DFT results

Crystal  Symmetry  Case  Functional  Result  lab value
Al₃CuNiAuY₃  P6̄, No. 174  -  MS0  N(E) within ~0.2 eV of E_F 0.679 states/eV per atom  -
ZnBaOSe  Cmcm, No. 63  -  r2SCAN  specific heat capacity at constant volume c_V (T = 298 K) 0.309 J/g·K  -
bismuth tungstate  P4₂/mnm, No. 136  -  r2SCAN  E above hull 128 meV/atom; cohesive energy 5.00 eV atom⁻¹; density ρ 8.83 g/cm^3; formation energy with SOC -1.595 eV atom⁻¹  Bi2WO6 (Pca21): density 9.5 g/cm³, formation enthalpy -1441 kJ/mol (oxide-melt solution calorimetry)
SnCoGe  F4̄3m, No. 216  -  LAK  mean atomic volume 17.8 Å3/atom  -
ordered Zn₄Al₀.₅Ga₀.₅  C2/m, No. 12  -  r2SCAN  mean atomic volume 14.8 Å3/atom  -
Ho3Cd8  R-3m  (11-20) surface  r2SCAN  electron work function 4.08 eV  -
CuNiSrSi₂  I4̄m2, No. 119  -  r2SCAN  unsigned quadrupole coupling constant (QCC) of Ni 0.461 MHz; highest pure quadrupole resonance frequency of nickel 0.230 MHz; V_zz(Cu) 0.88 ×10²¹ V/m²; η of the EFG at Cu 0.00; unsigned quadrupole coupling constant (QCC) of Cu 4.66 MHz; highest pure quadrupole resonance frequency of copper 2.33 MHz  -
Ca4Bi6O13  Amm2  -  r2SCAN  E above hull 4 meV/atom; cohesive energy 4.55 eV atom⁻¹; density ρ 7.19 g/cm^3; formation energy with SOC -1.885 eV atom⁻¹  -